DFT results

- Co6BeSi12 (Cm): r²SCAN+DMFT at 600 K with a fixed double counting, paramagnetic band gap of the paramagnetic state from DMFT 0.0 eV, DFT+DMFT mass enhancement factor 1.10, DMFT Sommerfeld coefficient Cel/T per formula unit 11.0 mJ/(mol K²), maximum DMFT instantaneous local moment √⟨m_z²⟩ 1.26 μB, max. long-lived local moment mz (DMFT, PM phase) 0.03 μB
- La2FePtO6 (P-1): r²SCAN+U Bader partial charge averaged over La sites 2.15 e, Bader partial charge averaged over Fe sites 1.51 e, Bader partial charge averaged over Pt sites 1.51 e, Bader partial charge averaged over O sites -1.22 e
- (H3O)2UF6 (C2/m): r²SCAN+rVV10 shifted to the HSE06 gap long-wavelength refractive index 1.44, ε∞ 2.09, 589 nm refractive index 1.45, static electronic birefringence 0.061, 589 nm birefringence 0.062, Abbe number Vd 80
- La3Ir0.25Nb0.75O7 (Cmcm), substitutionally disordered alloy: r2SCAN meta-GGA E_mix -0.3 meV atom⁻¹, regular-solution coefficient of the mixing energy -0.016 eV per shared site, net spin magnetic moment per atom 0.00 Bohr magnetons per atom, density 6.53 g/cm³, volume expansion relative to Vegard's rule 0.5 %
- neodymium orthoferrite (Pnma): BLYP V/N 12.6 Å^3/atom; vs experiment: volume 11.82 Å³/atom (293 K, diffraction)
- Sr3PdAl3Si2 (P-62m): r2SCAN meta-GGA N(EF) 0.40 per eV per atom
- InGa3P2As2 (P3m1), at 2 GPa: DFT (PBEsol) (remark: without LO-TO splitting) maximum zone-center phonon frequency (no LO-TO splitting) 374 1/cm
- Cu3PSe2S2 (Pmn21), conduction electrons: r²SCAN+SOC (remark: The undoped crystal's own electrons and holes change the coefficient by 10 μV/K or more up to 10¹⁹ per cm³ at 900 K, and the second set's often at heavier doping and lower temperature too. Those values hang on the gap, and on giving electrons and holes the same relaxation time. r2SCAN usually makes a gap too narrow. HSE06 gives these bands a gap of 1.56 eV) 300 K Seebeck coefficient when doped to 1e+18 carriers per cubic centimeter -402 μV K⁻¹, 300 K Seebeck coefficient when doped to 1e+19 carriers per cubic centimeter -250 μV K⁻¹, 300 K Seebeck coefficient when doped to 1e+20 carriers per cubic centimeter -168 μV K⁻¹, 300 K Seebeck coefficient when doped to 1e+21 carriers per cubic centimeter -62 μV K⁻¹
- Mg2ZnSeS2 (Cmc21): r2SCAN meta-GGA Zn quadrupolar coupling magnitude 2.59 MHz, maximum zinc nuclear quadrupole resonance (NQR) frequency 0.691 MHz, Se-site Vzz -7.67 ×10²¹ V/m², electric field gradient asymmetry η at the selenium nucleus 0.90, S-site Vzz 3.34 ×10²¹ V/m², electric field gradient asymmetry η at the sulfur nucleus 0.08
- La2SbO2 (I4/mmm): r2SCAN meta-GGA V/N 23.1 Å^3/atom
- downeyite (selenium dioxide): r2SCAN meta-GGA net spin moment 0.00 Bohr magnetons per atom
- La4Bi2O9 (P1), 300 K: r2SCAN meta-GGA phonon thermal conductivity (κph) 1.3 W m-1 K-1, lattice thermal conductivity κl in the absence of isotopic disorder 1.3 W m-1 K-1, lattice thermal conductivity at a grain size of 100 nm 1.1 W m-1 K-1, lattice thermal diffusivity 0.74 mm²/s, isochoric heat capacity per unit volume 1.79 MJ/(m³ K), heat-capacity-weighted relative anharmonic linewidth (% of phonon frequency) 5.5
- InAu2Bi (Pm): r2SCAN meta-GGA (remark: doubtful: it relaxed to a cell whose proportions differ from the given one's by over 8%) lowest optical-branch frequency at the BZ center (negative for an imaginary mode) 36.06 1/cm
- NiAuF (Pmn21): r2SCAN meta-GGA per-axis rms displacement of Ni atoms from equilibrium at 298 K 0.093 angstrom, per-axis rms displacement of Au atoms from equilibrium at 298 K 0.093 angstrom, per-axis rms displacement of F atoms from equilibrium at 298 K 0.110 angstrom
- Y2MgCu3 (P-3m1): r2SCAN meta-GGA Bader partial charge averaged over Y sites 1.53 e, Bader partial charge averaged over Mg sites 1.48 e, Bader partial charge averaged over Cu sites -1.51 e
- Mg2SiO4 (I-42d): M06-SX calculated minimum direct energy gap 6.837 eV; vs experiment: Mg2SiO4 (forsterite, olivine, Pnma): band gap 8.8 eV (approximate)
- Ag2GeO2F2 (C2/m): HSE06 hybrid DFT calculated smallest direct band-gap energy Eg,dir 2.45 eV, calculated electronic band gap Eg with SOC included 2.12 eV
- MnNbGaC (P-6m2): r2SCAN meta-GGA calculated electronic band gap 0.00 eV
- serpentine Ni3Ge2O5(OH)4 (P31m): r²SCAN+U+rVV10 B0 69 GPa
- Ta2CuAl5 (P4/mmm): vdW-DF2 density of electronic states g(E) within roughly 0.4 eV on either side of the Fermi level 0.527 states/eV per atom
- BaCu2Bi4 (Cmmm): rev-vdW-DF2 density of electronic states g(E) within roughly 0.2 eV on either side of the Fermi level 0.518 states/eV per atom
- In11Sn (P6/mmm): r2SCAN meta-GGA shortest In–In distance 3.10 angstrom, shortest Sn–Sn distance 3.20 angstrom
- MgHgIn4Se8 (R3m): r²SCAN+rVV10 B0 62 GPa
- Zr2NbRuN4 (Pmm2): PET-OMat-S (machine-learned potential) lowest optical-branch frequency at the BZ center (negative for an imaginary mode) -42.31 1/cm